Simulation summary

[LAK] KMg4P3 (R-3m): volume = 23.1 Å³/atom
[DFT-r2SCAN] ordered LiEuSb0.5As0.5 (P21/m, no. 11): volume = 23.9 Å³/atom
[r2SCAN+rVV10] Ga2SO2(SO4)2F2 (C2): volume = 13.4 Å³/atom
[DFT-r2SCAN] hexagonal K2SiF6 (P63mc): volume = 13.8 Å³/atom; vs measured: volume 14.16 Å³/atom (diffraction)
[Vashishta (force field)] InP, under biaxial strain of -1.5% in the (001) plane: volume = 24.9 Å³/atom; vs measured: unstrained InP (F-43m): volume 25.03 Å³/atom (diffraction)
[DFT-HSE06] RbOH (Cmc21): volume = 16.3 Å³/atom
[SevenNet-l3i5 (machine-learned potential)] rutile IrO2: volume = 11.0 Å³/atom; vs measured: volume 10.68 Å³/atom (diffraction)
[rev-vdW-DF2] Zn(OH)2 (P21, no. 4): volume = 8.6 Å³/atom; vs measured: Zn(OH)2 (P212121): volume 10.72 Å³/atom (298 K, diffraction)
[rSCAN] ScAgSn (F-43m): volume = 22.7 Å³/atom; vs measured: ScAgSn (P-62m): volume 20.94 Å³/atom (293 K, diffraction)
[SevenNet-l3i5 (machine-learned potential)] Al2Ga4PN5 (P1, no. 1): volume = 12.5 Å³/atom
[PBE+D4] ordered Na0.5Li0.5Cl (P4/mmm, no. 123): volume = 20.0 Å³/atom
[DFT-PBE] LuPdPb (P-62m, no. 189): volume = 22.4 Å³/atom
[rev-vdW-DF2] TaMo3 (Cmmm, no. 65): volume = 16.2 Å³/atom
[PBE+D3(BJ)] 2H-SiC (P63mc, no. 186), under biaxial strain of -2.25% in the (10-10) plane: volume = 9.9 Å³/atom; vs measured: unstrained SiC (P63mc): volume 10.34 Å³/atom (diffraction)
[DFT-PBE] AlB2-type HfB2 (P6/mmm, no. 191), 7.5 GPa: volume = 9.7 Å³/atom; vs measured: HfB2 (P6/mmm) at ambient pressure: volume 9.90 Å³/atom (diffraction)
[DFT-PBE] CuMnF6 (P-1): volume = 12.5 Å³/atom
[r2SCAN+D4] rocksalt LiH: volume = 7.9 Å³/atom; vs measured: volume 8.45 Å³/atom (diffraction)
[SCAN] Ba2LaTaO6 (R-3, no. 148): volume = 16.1 Å³/atom
[DFT-r2SCAN] MgGa2Si2O8 (Cmce, no. 64): volume = 9.8 Å³/atom
[DFT-PBE] LiMnNiGe (F-43m, no. 216): volume = 12.5 Å³/atom
[DFT-r2SCAN] YFeCoSi2 (P4/nmm, no. 129): volume = 15.0 Å³/atom
[rSCAN] hexagonal La2O2S (P-3m1): volume = 19.7 Å³/atom; vs measured: volume 19.70 Å³/atom (diffraction)
[DFT-PBE] CuAl3 (Cmmm, no. 65): volume = 15.1 Å³/atom
[r2SCAN+rVV10] Sr2ScO3F (P4/nmm, no. 129): volume = 14.9 Å³/atom
[r2SCAN+rVV10] GeF2 (Pnma): volume = 15.0 Å³/atom; vs measured: GeF2 (P212121): volume 16.73 Å³/atom (diffraction)
[DFT-PBE] NaBiF4 (R-3m, no. 166): volume = 15.8 Å³/atom
[vdW-DF-cx] ThAlSiC2 (P3m1, no. 156): volume = 13.2 Å³/atom
[PET-OMat-S (machine-learned potential)] zincblende AlP, under biaxial strain of -1% in the (001) plane: volume = 20.7 Å³/atom
[DFT (LDA)] Ca2ScNbO6 (R3, no. 146): volume = 11.9 Å³/atom
[r2SCAN+D4] Sb2O3 (R3m, no. 160): volume = 21.8 Å³/atom; vs measured: Sb2O3 (Fd-3m): volume 17.10 Å³/atom (diffraction)
[DFT-r2SCAN] LaPt2Al (Pnma): volume = 19.9 Å³/atom
[DFT-r2SCAN] Li3CuAl5 (P-3m1, no. 164): volume = 16.8 Å³/atom